Computed values

At the r2SCAN+rVV10 level, C13H17NO2S (P-1) shows a volume of 9.0 Å³/atom.

According to r2SCAN-L, Na2TeCl4I2 (I4/m) has a volume of 32.3 Å³/atom.

According to r²SCAN, PtNiB2 (I-4m2) (pressure: 4.5 GPa) has a volume of 12.1 Å³/atom.

According to r2SCAN+rVV10, NiPS4 (P-1) has a volume of 24.1 Å³/atom.

At the r²SCAN level, PtRhCo (C2/m) shows a volume of 13.6 Å³/atom.

At the r2SCAN+rVV10 level, ThNa2K2Se4 (C2/m) shows a volume of 33.0 Å³/atom.

At the r²SCAN level, Cu5Mg (P-62m) shows a volume of 12.5 Å³/atom.

At the r2SCAN+D3(BJ)-ATM level, MgBa5S6 (C2/m) shows a volume of 30.1 Å³/atom.

According to HSE06, ZnGa2SiAs4 (I-42m) has a volume of 22.3 Å³/atom.

According to r2SCAN+rVV10, K2NiSb2 (Cmcm) has a volume of 30.3 Å³/atom.

According to r²SCAN, Pd2FrO3 (R-3m) has a volume of 19.3 Å³/atom.

According to r²SCAN, Sc4AgZn2Al (C2/m) (C2/m order) has a volume of 19.2 Å³/atom.

According to r²SCAN, CrSmS3 (Pnma) has a volume of 18.7 Å³/atom.

According to r2SCAN+rVV10, PuBiK2Se4 (P2/m) has a volume of 30.0 Å³/atom.

According to r2SCAN+rVV10, Ni4Bi2S (Cmcm) has a volume of 17.8 Å³/atom.

According to PET-OMat-S (machine-learned potential), HfIrNiSi3 (R3m) has a volume of 15.9 Å³/atom.

At the r²SCAN level, Pt9LaSr2 (R-3m) shows a volume of 19.2 Å³/atom.

At the PET-MAD-S 1.6 (machine-learned potential) level, Ti3Ta (I4/mmm) shows a volume of 17.6 Å³/atom.

According to MACE-MPA-0 (machine-learned potential), TiTa2Si3C6 (P3m1) has a volume of 12.3 Å³/atom.

According to LDA, InCu2Sb (P4/mmm) has a volume of 18.7 Å³/atom.

At the MS0 level, CoScSi (P4/nmm) shows a volume of 15.1 Å³/atom.

At the HISS level, RhCa8 (Fm-3m) shows a volume of 40.5 Å³/atom.

According to MS0, Zn6ScY (P4/mmm) has a volume of 16.4 Å³/atom.

According to PBEsol, ScTe (P63/mmc) (+0.75% (10-10) biaxial strain) has a volume of 24.4 Å³/atom. In the lab, unstrained ScTe (P63/mmc) shows a volume of 24.71 Å³/atom (293 K, diffraction).

According to PET-OMAD-S (machine-learned potential), SnIr3Ti3Li3Si2 (Imm2) (+2.25% (100) biaxial strain) has a volume of 14.2 Å³/atom.

According to r2SCAN+rVV10, Y2HoRb3Se6 (C2/m) has a volume of 30.0 Å³/atom.

At the PBEsol level, Al2PtIr (R-3m) (2/2 superlattice) shows a volume of 13.9 Å³/atom.

According to r2SCAN+rVV10, InBa2SbTe5 (Cmc21) has a volume of 36.3 Å³/atom. When InBa2SbTe5 (Pnma) is measured, the volume is 35.34 Å³/atom (153 K, diffraction).

At the r²SCAN level, Au9MnTa2 (P4/mmm) shows a volume of 17.6 Å³/atom.

According to r2SCAN+U+rVV10, IrFeBr6 (P-31c) has a volume of 26.6 Å³/atom.

At the r²SCAN level, CoPt2 (Pnma) shows a volume of 14.1 Å³/atom.

According to rev-vdW-DF2, ReSnNb2Se8 (Cm) (+0.75% axial strain in the [010] direction) has a volume of 22.6 Å³/atom.